Calculated properties

thiospinel Cr2CuS4, Fd-3m input geometry by PET-OMat-S (machine-learned potential) → volume 17.0 A^3/atom [experiment: volume 16.91 Å³/atom (diffraction)]
rhombohedral Zr2GeAs in R-3m, #166 by DFT-r2SCAN → reflectivity at 450 nm 46 %, reflectivity at 550 nm 53 %, reflectivity at 633 nm 46 %, reflectivity at 650 nm 45 %